Crystal, Space group, Case, Method, Remark, Result, lab value
Zn3InAlSe6 (zinc indium aluminum selenide), R3, -, PBEsol, doubtful, mean electronic relative permittivity 7.264; long-wavelength refractive index (mean over directions) 2.695, -
MgAl2S4, R-3m, -, HSE06, -, calculated least direct gap 3.17 eV, "MgAl2S4 (Pnma): band gap 4.14 eV (single crystal, 300 K, optical energy gap)"
Lu3Ge4 (lutetium germanide), Cmcm, -, r²SCAN, -, absorption of a small sphere in water (400 to 700 nm) 12 μm²/μm³; absorption of a small sphere in water (700 to 1350 nm) 3.8 μm²/μm³, -
Ni3Ir2, R-3m, "(0001) surface, ending in Ir over Ni and Ir and, on the other side, ending in Ni over Ni", r²SCAN, -, mean surface energy 2.10 J/m²; mean tensile surface stress averaged over directions 3.1 N/m, -